Calculated properties

r2SCAN gives KHf2(AsO4)3 (space group R-3c) a density of 4.65 g/cm³, an energy above competing phases of -40 meV/atom and a cohesive energy of 5.42 eV/atom.
r2SCAN gives Heusler Ru2TiSn (300 K) a frequency below which heat is carried (50%) of 110 cm-1 and a frequency below which heat is carried (90%) of 211 cm-1.
r2SCAN gives La2Rh3PtIn2 (space group P3m1) an electrons per atom (filled shells, Pt 5d) of 9.0, a band centre from the Fermi level (filled shells, Pt 5d) of -3.12 eV, an electrons per atom (filled shells, In 5s) of 1.2, a band centre from the Fermi level (filled shells, In 5s) of -6.07 eV, an electrons per atom (filled shells, In 5p) of 1.9 and a band centre from the Fermi level (filled shells, In 5p) of -2.91 eV.
r2SCAN+rVV10 predicts that the MgAl2O4 (100)/Ba2ZrO4 (001) interface has a shortest distance across of 1.79 Å.
r2SCAN+U gives LaCrO4 (space group P21/c) a shear modulus of 43.6 GPa, a Young's modulus of 115 GPa, a Poisson ratio of 0.32, a density of 5.14 g/cm³, a hydrostatic bulk modulus of 105 GPa and a universal anisotropy index of 0.88.
HSE06+D3 gives CuGa3As2Se2 (space group P-4m2) a computed band gap of 1.2 eV.
HSE06 gives Ba3WO6 (space group C2/m) a computed least direct gap of 4.44 eV, a computed band gap with spin-orbit coupling of 4.02 eV and a computed least direct gap with spin-orbit coupling of 4.42 eV.
LDA gives HgCoC4N4Se4 (space group I-4) a computed band gap of 0.7 eV.
r2SCAN gives azurite (Cu3(CO3)2(OH)2) (300 K) a median speed (heat carriers) of 2.3 km/s.
r2SCAN+rVV10 predicts that Sr2BiGeS5(010) surface (space group Cmc2_1) (outermost layer S, subsurface Bi) has a surface energy of 0.7 J/m².
r2SCAN+D3(BJ) predicts that antifluorite Ca2Si has a computed band gap of 0.8 eV. As measured, Ca2Si (Pnma) has a band gap of 0.9 eV (298 K, from conductivity slope or optical absorption edge, not stated which).
HSE06 gives the point defect Y_Ca in SrCa2Mg9 (space group R-3m) (1/8 substitution) a substitution energy of 0.0 eV.
r2SCAN+D4 predicts that CdGaON (space group Pca21) has a net magnetic moment of 0.0 μB per atom.
r2SCAN predicts that NiWO4 (space group P2/c) has a volume of 11 Å³ per atom. As measured, NiWO4 (P2/c) has a volume of 10.65 Å³/atom (diffraction).
r2SCAN+rVV10 with HSE06 band edges gives GeSb2Te4 (space group R3m) (remark: Its two limits cross in one growth, so at every Fermi level some native defect's formation energy is below zero, and by these energies the crystal would disorder or decompose in that growth) a p type limit above valence band of -0.11 eV and a n type limit below conduction band of 0.67 eV.
r2SCAN predicts that Hf2LiIn (space group P4/mmm) has a formation energy of 0.1 eV per atom.